Computed values

At the r2SCAN level, a Mg_Bi center (site 1 of 2) in Sr2Bi2O5 in P2_1/m (1 in 8) shows an a-axis lattice constant of 7.348 Å, a lattice constant b of 6.162 Å, a cell length c of 7.662 Å, a mean dopant-site bond length (CN = 3) of 1.887 Å and a ΔV_atom/V_atom of -1.449 %.
At the r2SCAN level, Sc4RuCu2Ga in R-3m shows an a-axis lattice constant of 4.596 Å, a cell length c of 22.61 Å, a mass density of 5.752 g/cm^3, an average nearest-neighbor distance of 2.762 Å and a minimum interatomic distance of 2.720 Å.
At the r2SCAN level, NbW2Mo9 in Immm (-0.75% biaxial strain in the (010) plane) shows an a-axis lattice constant of 4.444 Å, a lattice constant b of 9.007 Å, a cell length c of 9.426 Å, a mass density of 11.65 g/cm^3, an average nearest-neighbor distance of 2.717 Å and a minimum distance from W to its nearest neighbors of 2.711 Å.
According to r2SCAN, Y3AgPd2Si2Ge in Amm2 (+1% uniaxial strain along [100]) has an a-axis lattice constant of 4.190 Å, a lattice constant b of 11.87 Å, a cell length c of 7.017 Å, a mass density of 6.815 g/cm^3, an average nearest-neighbor distance of 2.711 Å and a minimum distance from Ag to its nearest neighbors of 2.727 Å.
According to HSE06, LiIn2SbTe2 in I-4m2 (-0.75% biaxial strain in the (110) plane) has an a-axis lattice constant of 4.561 Å, a cell length c of 19.33 Å, a mass density of 5.067 g/cm^3, an average nearest-neighbor distance of 2.776 Å, a minimum distance from Li to its nearest neighbors of 2.743 Å and a largest Li–ligand distance in the first coordination shell of 2.743 Å.
According to HSE06, K2Hg(CN)4 in Fd-3m has an a-axis lattice constant of 12.921 Å. Experiment gives it a = 12.786 Å (cubic).
At the r²SCAN0 level, HgCl2 in Pnma shows an a-axis lattice constant of 12.942 Å, a lattice constant b of 5.998 Å and a cell length c of 4.377 Å. Experiment gives HgCl2 (Pnma) a = 12.735, b = 5.963, c = 4.325 Å (diffraction, on the paper's own axes).
According to r2SCAN, a Co_Cu center in CuAl7 in P4/mmm (1 in 4) has an a-axis lattice constant of 3.948 Å, a cell length c of 7.758 Å, a mean dopant-site bond length (CN = 12) of 2.693 Å and a ΔV_atom/V_atom of -1.124 %.
According to r2SCAN, In3AsS3 in Cm has an a-axis lattice constant of 13.77 Å, a lattice constant b of 4.081 Å, a cell length c of 7.133 Å, a mass density of 4.348 g/cm^3, an average nearest-neighbor distance of 2.475 Å and a ∠(a, c) of the conventional cell of 100.7 degrees.
At the r2SCAN level, a Fe_Cu center in RaCuB2O5 in C2 (1 in 6) shows an a-axis lattice constant of 6.528 Å, a lattice constant b of 9.246 Å, a cell length c of 4.190 Å, a mean dopant-site bond length (CN = 4) of 1.957 Å and a ΔV_atom/V_atom of 0.276 %.
At the BEEF-vdW level, CsSbS2 in P2_1/c shows an a-axis lattice constant of 8.229 Å, a lattice constant b of 10.035 Å, a cell length c of 7.192 Å and a β angle of 100.06 degrees. When CsSbS2 (P21/c) is measured, a = 7.715, c = 7.059 Å (structure determination, on the paper's own axes).
According to r2SCAN, Ca4SSe3 in Cmmm (-3.6% biaxial strain in the (001) plane) has an a-axis lattice constant of 8.012 Å, a lattice constant b of 11.33 Å, a cell length c of 4.251 Å, a mass density of 3.695 g/cm^3, an average nearest-neighbor distance of 2.822 Å and a minimum distance from Ca to its nearest neighbors of 2.791 Å.